Q: What does HSE06+BSE give for HLa<sub>2</sub>LiO<sub>3</sub> (space group Immm) (remark: doubtful)?
A: The binding energy of the first direct exciton is 0.409 eV and the n<sub>BSE</sub>(589 nm) is 2.256.

Q: What does HSE06+BSE give for Ar (space group P6<sub>3</sub>/mmc) (pressure: 8 GPa)?
A: The binding energy of the first direct exciton is 1.298 eV, the energy of the lowest optically active exciton is 9.978 eV and the n<sub>BSE</sub>(589 nm) is 1.611.
As measured, Ar (Fm-3m) at ambient pressure has an exciton binding of 2.06 eV (by optical transmission). As measured, Ar (solid, Fm-3m) at ambient pressure has a refractive index of 1.29 (20 K).

Q: What does HSE06+BSE give for F<sub>6</sub>GaInPb (space group P312)?
A: The binding energy of the first direct exciton is 1.088 eV, the energy of the lowest optically active exciton is 3.239 eV, the onset of the high-absorption region (α ≥ 10/μm) is 3.110 eV, the reflectivity R(λ = 589 nm) is 10.63 % and the optical constant n at 589 nm is 1.968.

Task: estimate the HSE06+BSE result for BNbO<sub>4</sub> (space group F-43m).
Answer: binding energy of the first direct exciton 2.112 eV, energy of the lowest optically active exciton 4.433 eV and n<sub>BSE</sub>(589 nm) 1.765

Task: estimate the HSE06+BSE result for an isolated sheet of CaClSTl (space group R3m) (1-layer).
Answer: binding energy of the first direct exciton 1.277 eV and energy of the lowest optically active exciton 2.718 eV

Q: What does HSE06+BSE give for Cl<sub>3</sub>HRb<sub>4</sub> (space group Cmmm) (pressure: 8 GPa)?
A: The binding energy of the first direct exciton is 1.110 eV, the energy of the lowest optically active exciton is 4.269 eV and the n<sub>BSE</sub>(589 nm) is 1.837.

Task: estimate the G0W0+BSE result for Sr2HfTiO6 (space group I4/m) (+4.5% shear strain between [001] and [110]).
Answer: binding energy of the first direct exciton 0.487 eV and n<sub>BSE</sub>(589 nm) 2.204

Q: What does HSE06+BSE give for O<sub>2</sub>Si (space group P6<sub>3</sub>22) (-2.4% uniaxial deformation along [11-20])?
A: The binding energy of the first direct exciton is 1.375 eV, the reflectivity R(λ = 589 nm) is 4.472 % and the optical constant n at 589 nm is 1.536.
Experimentally, unstrained O2Si (quartz, P3121) has a refractive index of 1.544 (at 589 nm, birefringent). Experimentally, unstrained O2Si (α-quartz, P3121) has an exciton binding energy of 0.6 eV (single crystal, approximate, absorption edge minus first exciton peak).

Q: What does HSE06+BSE give for CrCuO<sub>2</sub> (space group P6<sub>3</sub>/mmc) (up-up-down-down antiferromagnetic order)?
A: The binding energy of the first direct exciton is 1.102 eV.

Q: What does HSE06+BSE give for CF<sub>3</sub>I (space group Cmc2<sub>1</sub>) ((010) biaxial strain, ε = +0.75%)?
A: The binding energy of the first direct exciton is 2.502 eV and the energy of the lowest optically active exciton is 3.787 eV.

Task: estimate the HSE06+BSE result for shcherbinaite (O<sub>5</sub>V<sub>2</sub>) ((100) biaxial strain, ε = -1.5%).
Answer: binding energy of the first direct exciton 1.126 eV and energy of the lowest optically active exciton 2.953 eV

Q: What does G0W0+BSE give for Mg<sub>2</sub>NiO<sub>3</sub> (space group P-3m1)?
A: The binding energy of the first direct exciton is 5.210 eV and the energy of the lowest optically active exciton is 5.081 eV.

Q: What does HSE06+BSE give for wurtzite BeS (pressure: 4 GPa)?
A: The binding energy of the first direct exciton is 0.424 eV and the n<sub>BSE</sub>(589 nm) is 2.498.

Task: estimate the HSE06+BSE result for double perovskite GeLa<sub>2</sub>MgO<sub>6</sub> (remark: doubtful).
Answer: binding energy of the first direct exciton 0.555 eV, energy of the lowest optically active exciton 5.569 eV and n<sub>BSE</sub>(589 nm) 2.136

Q: What does HSE06+BSE give for AlO<sub>6</sub>Sc<sub>3</sub> (space group R-3)?
A: The binding energy of the first direct exciton is 0.793 eV, the energy of the lowest optically active exciton is 5.563 eV and the n<sub>BSE</sub>(589 nm) is 2.049.

Q: What does HSE06+BSE give for CS<sub>2</sub> (space group Pbcn) (pressure: 0.5 GPa)?
A: The binding energy of the first direct exciton is 2.333 eV.

Task: estimate the HSE06+BSE result for COS (space group R3m) (pressure: 1 GPa).
Answer: binding energy of the first direct exciton 3.612 eV and energy of the lowest optically active exciton 5.031 eV

Task: estimate the HSE06+BSE result for Ne (space group Fm-3m).
Answer: binding energy of the first direct exciton 3.924 eV, energy of the lowest optically active exciton 10.79 eV and n<sub>BSE</sub>(589 nm) 1.164
Experiment gives Ne (Fm-3m) an exciton binding of 4.22 eV (by optical transmission, on a film).

Q: What does HSE06+BSE give for F<sub>4</sub>GaTl (space group P4/mmm) (in the unit cell of CsGaF<sub>4</sub>)?
A: The binding energy of the first direct exciton is 1.069 eV, the energy of the lowest optically active exciton is 4.920 eV and the n<sub>BSE</sub>(589 nm) is 1.812.

Q: What does HSE06+BSE give for Ca<sub>6</sub>P<sub>5</sub>Sb (space group P31m)?
A: The binding energy of the first direct exciton is 0.259 eV.

Q: What does HSE06+BSE give for Cs<sub>3</sub>HO<sub>4</sub>Se (space group P-43m)?
A: The binding energy of the first direct exciton is 0.721 eV and the n<sub>BSE</sub>(589 nm) is 1.757.

Task: estimate the G0W0+BSE result for Mg<sub>2</sub>O<sub>4</sub>Si (space group P-3m1) ((0001) biaxial strain, ε = +0.5%).
Answer: binding energy of the first direct exciton 0.767 eV and n<sub>BSE</sub>(589 nm) 1.668
As measured, unstrained Mg2O4Si (forsterite) has a refractive index of 1.67 (at 589 nm, single value for birefringent crystal).

Q: What does G0W0+BSE give for CNa (space group Immm)?
A: The binding energy of the first direct exciton is 1.564 eV, the energy of the lowest optically active exciton is 5.678 eV and the n<sub>BSE</sub>(589 nm) is 1.682.